First-principles data

| Compound | Symmetry | System | Functional | Remark | Result | expt. |
|---|---|---|---|---|---|---|
| I6K2O18Zr | R-3 | - | r2SCAN with spin–orbit coupling | - | spin splitting of the valence band 0.00 meV; spin-splitting coefficient αVB 0.00 eV Å; conduction-band spin splitting 0.00 meV; spin-splitting parameter α of the conduction band 0.00 eV Å | - |
| CdCsO9P3 | Pnma | Cs vacancy, in the growth that favours it most | r2SCAN with HSE06 band edges | further charges may be stable | defect formation energy at the valence band maximum (q = 0) 1.36 eV; defect formation energy at the valence band maximum (q = -1) 3.09 eV | - |
| O7Sr3Zr2 | Cmc21 | - | DFT (r2SCAN) | - | density 5.21 g cm⁻³; energy relative to the most stable decomposition products 7 meV/atom; cohesion energy 6.54 eV/atom | - |
| Ir4La2MgSi3 | P-4m2 | - | DFT (r2SCAN) | - | compression modulus 159 GPa | - |
| Ti4Fe5Zn | P4/mmm | - | DFT (r2SCAN) | - | magnetic polarization J 0.45 T; spin polarization at the Fermi level -4 % | - |
| CaGa4Rh2Ru | R-3m | - | DFT (r2SCAN) | - | principal EFG component Vzz at the Ca site -0.27 ×10²¹ V/m²; Ca quadrupolar asymmetry parameter ηQ 0.00; Ca NQCC (absolute value) 0.270 MHz; highest zero-field quadrupole resonance frequency of the Ca nuclei 0.058 MHz; principal EFG component Vzz at the Ru site -2.64 ×10²¹ V/m²; Ru quadrupolar asymmetry parameter ηQ 0.00 | - |
| ordered Zr0.5Ti0.5F3 | R-3m | - | r2SCAN+U | - | principal EFG component Vzz at the Zr site 0.37 ×10²¹ V/m²; Zr quadrupolar asymmetry parameter ηQ 0.15; Zr NQCC (absolute value) 1.56 MHz; highest zero-field quadrupole resonance frequency of the Zr nuclei 0.465 MHz; principal EFG component Vzz at the Ti site 5.45 ×10²¹ V/m²; Ti quadrupolar asymmetry parameter ηQ 0.08 | - |
| LaNi6Pt4Y | Immm | spins ferromagnetic | DFT (PBEsol) | - | magnetic moment 0.14 μB per atom | - |
| BrF6Pu | C2/m | - | r2SCAN+rVV10 | - | energy above the convex hull 133 meV/atom; cohesion energy 3.94 eV/atom; density 5.28 g cm⁻³; heat of formation with spin-orbit effects included -2.676 eV/atom | - |
| wurtzite AlP | - | - | hybrid DFT (HSE06) | - | calculated minimum direct band gap 3.22 eV; calculated fundamental gap including spin–orbit effects 2.65 eV | AlP (F-43m): band gap 2.45 eV (300 K, indirect absorption edge); AlP (zincblende, F-43m): smallest direct gap 3.62 eV (298 K) |
| Cl6HgInK | P-31c | - | r2SCAN+rVV10 | - | energy separation ΔE to the next valence band 0.00 eV | - |
| Fe4Hf4Si7 | I4/mmm | - | DFT (r2SCAN) | - | compression modulus 170 GPa | - |